DFT results

[PBE0+SOC] rhombohedral Al1 As5 Ga1 In3 (R3m, #160): theoretical band gap = 1.10 eV
[hybrid DFT (HSE06)] Sc2TeO6 (P321): theoretical smallest valence-to-conduction band separation at the same k-point = 5.07 eV, bandgap calculated with spin–orbit coupling (SOC) = 4.97 eV
[DFT (r2SCAN)] orthorhombic Au2 Ba2 In1 (Cmmm, #65): density of states at the Fermi energy including spin-orbit interaction = 0.64 per eV per atom
[HSE06 with spin–orbit coupling] tetragonal Ag1 Al1 S4 Zn2 (I-42m, #121), n-type carriers: maximum power factor per unit relaxation time (PF/τ) at 300 K = 1.9 ×10¹⁰ W/(m K² s), maximum power factor per unit relaxation time (PF/τ) at 600 K = 5.2 ×10¹⁰ W/(m K² s), maximum power factor per unit relaxation time (PF/τ) at 900 K = 9.4 ×10¹⁰ W/(m K² s)
[DFT (r2SCAN)] tetragonal Ba2 Cu1 Ga7 (P4mm, #99): DOS at the Fermi level = 0.30 per eV per atom
[DFT (r2SCAN)] monoclinic B1 Fe6 P1 (C2, #5): average QTAIM atomic volume of Fe = 10.4 Å3, average QTAIM atomic volume of B = 9.2 Å3, average QTAIM atomic volume of P = 13.7 Å3
[DFT (r2SCAN)] LiCuO2 (C2/m): enthalpy of formation = -1.25 eV atom⁻¹
[r2SCAN-L] orthorhombic N4 Ti1 Y3 (Cmmm, #65): N(E) within ~0.2 eV of EF = 0.214 states/eV per atom
[SevenNet-0 (machine-learned potential)] Heusler FeCo2Ge (Fm-3m), +2.4% uniaxial strain along [110], other dimensions held: E(ε) − E(0) = 2.739 meV atom⁻¹, uniaxial stress (tension positive) = 3.469 GPa
[DFT-PBEsol] cubic polonium(IV) oxide (Fm-3m, #225), biaxially strained by +3% in the (001) plane: V/N = 14.1 A^3/atom [lab value: unstrained PoO2 (Fm-3m): volume = 15.33 Å³/atom (diffraction)]
[DFT (r2SCAN)] trigonal Ba2 Ca1 O3 (P-3m1, #164): elastic constant C11 = 130 GPa, elastic constant C12 = 58.7 GPa, elastic constant C13 = 56.2 GPa, elastic constant C33 = 155 GPa, elastic constant C44 = 47.9 GPa, elastic constant C14 = 1.3 GPa
[r2SCAN+rVV10] Ba2CaPd4Bi3 (P-4m2): wavelength at the reflectance minimum = 530 nm, R at the reflectance dip = 36 %
[DFT (r2SCAN)] orthorhombic Co4 Mg9 Sc11 (Cmmm, #65): magnetic polarization J = 0.003 T, P(EF) = 13 %
[r2SCAN+rVV10, from the Fermi surface] rhombohedral Pd2 Ta3 (R-3m, #166): average Drude plasma frequency = 5.76 eV
[r2SCAN with HSE06 band edges] WC contact to ZnO (0001) (remark: this method failed its lab check): Schottky barrier height for electrons = -0.82 eV, Schottky barrier height for holes = 3.32 eV
[DFT (r2SCAN)] MoMn2P12 (C2/c): average net Bader charge per Mo atom = 0.98 e, average net Bader charge per Mn atom = 0.53 e, average net Bader charge per P atom = -0.17 e